According to r2SCAN+rVV10, Nb<sub>2</sub>OTe<sub>4</sub>Cl<sub>10</sub> (space group P-1, #2) has a volume of 27.4 Å³/atom.
According to DFT (r2SCAN), RhBaI<sub>6</sub> (space group P-1, #2) (no spin) has a volume of 46.2 Å³/atom.
At the DFT (r2SCAN) level, Zn<sub>2</sub>Cu<sub>2</sub>PtNi<sub>2</sub> (space group C2/m, #12) shows a volume of 12.2 Å³/atom.
At the r2SCAN+rVV10 level, Hg<sub>2</sub>H<sub>3</sub>S<sub>2</sub> (space group P1, #1) shows a volume of 19.7 Å³/atom.
At the BLYP level, YFe3 (space group R-3m) shows a volume of 15.8 Å³/atom.
At the DFT (r2SCAN) level, Mg<sub>2</sub>SeTe (space group R-3m, #166) (at 1 GPa) shows a volume of 22.9 Å³/atom.
According to r2SCAN+rVV10, qtz-C<sub>8</sub>H<sub>4</sub>F<sub>6</sub>N<sub>4</sub>Zn has a volume of 11.5 Å³/atom.
At the hybrid DFT (HSE06) level, zinc-blende CdS (space group F-43m, #216) shows a volume of 25.5 Å³/atom. Measurements on CdS (F-43m) find a volume of 24.81 Å³/atom (diffraction).
At the DFT (PBEsol) level, Mn2TiS4 (space group Cm) (-0.8% biaxial strain in the (001) plane) shows a volume of 13.9 Å³/atom.
According to r2SCAN+rVV10, ThBe<sub>2</sub>B<sub>2</sub>O<sub>7</sub> (space group Pmn2<sub>1</sub>, #31) has a volume of 8.3 Å³/atom.
At the DFT-LDA level, Ti<sub>2</sub>As<sub>2</sub>TeSe (space group Imm2, #44) shows a volume of 18.2 Å³/atom.
According to DFT (r2SCAN), ZnCu<sub>2</sub>Mg<sub>8</sub> (space group Immm, #71) has a volume of 18.9 Å³/atom.